Calculated properties

| Crystal | Symmetry | System | Method | Remark | Result | measured |
|---|---|---|---|---|---|---|
| modified pyrochlore CrNiRbF₆ | Imma | - | r2SCAN | - | formation energy -2.9 eV/atom | - |
| Ba₃BS₄Cl | I4/mcm | - | PBE | - | formation energy -1.7 eV/atom | - |
| beta-TeO₂ | Pbca | - | r2SCAN+D4 | - | lowest optical vibration at Γ 28 cm⁻¹; highest vibration at Γ, with the longitudinal shift 776 cm⁻¹; least principal static permittivity 7.90 | - |
| TiCrF₅ | C2/c | - | r2SCAN+rVV10 | - | computed band gap 0.9 eV | - |
| CuBaGe | P6₃/mmc | - | phonons alone in r2SCAN, at 300 K | - | mean free path of electrons at 300 K in r2SCAN 5.0 nm | - |
| Co₁₀YCa | P6/mmm | - | r2SCAN | - | computed band gap 0.0 eV | - |
| NbCuBr₃Cl₃ | R3 | - | r2SCAN | - | computed least direct gap 0.77 eV | - |
| PtCaF₆ | P-31c | - | r2SCAN+rVV10 | - | volume 14 Å³/atom | PtCaF6 (R-3): volume = 14.64 Å³/atom (diffraction) |
| GdYAl4 | F-43m | - | r2SCAN | - | density 4.82 g/cm³; energy above competing phases 3 meV/atom; cohesive energy 4.32 eV/atom; states at Fermi level 0.40 per eV per atom | - |
| SiTi₃N₂ | Amm2 | - | PBEsol | - | density 4.151 g/cm³; mean distance to the nearest neighbour 2.082 Å; lattice constant a 2.944 Å; lattice constant b 5.501 Å; lattice constant c 9.866 Å; mean distance from the Si site to its 3 nearest neighbours 2.703 Å | - |
| AlScN₂ | R-3m | -1.6% equibiaxial strain in (0001) | PBEsol | - | elastic constant C33 557.0 GPa; elastic constant C44 156.6 GPa; energy relative to the unstrained cell 9.263 meV/atom; mean in-plane stress, positive in tension -9.701 GPa; Poisson's ratio (Hill average) 0.219; longitudinal speed of sound in a polycrystal 10.66 km/s | - |
| NbTaO₄I₂ | P2₁/m | - | r2SCAN | - | density 6.20 g/cm³ | - |
| CaTa2O6 | P-3 | - | r2SCAN | - | electronic permittivity 3.94; lowest optical vibration at Γ 41 cm⁻¹; highest vibration at Γ, with the longitudinal shift 772 cm⁻¹; lowest polar vibration 186 cm⁻¹; static birefringence 1.98 | - |
| BaYS2 | R-3m | - | r2SCAN | - | volume 26 Å³/atom | - |
| W₂YCeN₆ | Cm | - | r2SCAN | - | volume 12 Å³/atom | - |
| In₁₀MoS₂ | P3m1 | - | r2SCAN+rVV10 | - | density 6.97 g/cm³; energy above competing phases 25 meV/atom; cohesive energy 3.18 eV/atom; states at Fermi level 0.38 per eV per atom | - |
| ReRuBr₂Cl₄ | C2/m | - | r2SCAN+rVV10 | - | largest atomic moment 1.58 μB; magnetisation 0.00 T | - |
| AlGaN₂ | Pmc2₁ | uniaxial strain ε = -2% along [010] | r2SCAN | - | static dielectric constant 9 | - |
| LiPSe3 | C2/m | - | r2SCAN | without LO-TO splitting | highest zone-center phonon 491 cm-1 | - |
| NaMn2InS4 | P-3m1 | - | r2SCAN | - | formation energy -1.1 eV/atom | - |
| PtCs₂C₂ | P-3m1 | start: HSE06 | derived from G0W0 from HSE06 | - | widening of HSE06's gap by G0W0 0.62 eV | - |
| C15 Pt₂Y | - | - | r2SCAN | - | density of states within about 0.2 eV of the Fermi level 0.503 states/eV per atom | - |
| ZnV₅B₄ | P4/m | - | PBE | - | bulk modulus 235 GPa | - |
| OsNi₂Re₂W | Pmma | - | r2SCAN | - | density 17.91 g/cm³; energy above competing phases 72 meV/atom; cohesive energy 6.76 eV/atom; states at Fermi level 0.53 per eV per atom | - |
| MgLi₂SiO₄ | I-4 | - | PBEsol | - | density 2.62 g/cm³ | - |
| Bi2Se3 | C2/m | - | HSE06 | - | computed least direct gap 0.88 eV | Bi2Se3 (tetradymite, R-3m): band gap = 0.27 eV (298 K) |
| La3ZnBr3 | Pm-3m | - | r2SCAN | - | magnetic moment 0.0 μB/atom | - |
| BaSiN₂ | Cmce | - | r2SCAN+rVV10 | - | density 5.33 g/cm³; energy above competing phases -134 meV/atom; cohesive energy 5.61 eV/atom | - |
| FeLi₂O₃ | C2 | - | r2SCAN+U | - | magnetic moment 0.0 μB/atom | - |
| ZnBaLiKF₆ | F-43m | - | r2SCAN | - | density 4.63 g/cm³; energy above competing phases -1 meV/atom; cohesive energy 4.44 eV/atom | - |
| 2H-ZnS | - | uniaxial strain ε = +0.5% along [0001] | PET-OMat-S (machine-learned potential) | - | lowest optical phonon at the zone centre (negative if imaginary) 75.78 cm⁻¹ | - |
| ZnBeS₂ | P-4m2 | - | PET-OMat-S (machine-learned potential) | - | shear modulus (Hill average) 45.45 GPa; Young's modulus (Hill average) 114.6 GPa; elastic constant C11 146.7 GPa; elastic constant C12 30.16 GPa; elastic constant C13 60.00 GPa; elastic constant C33 125.1 GPa | - |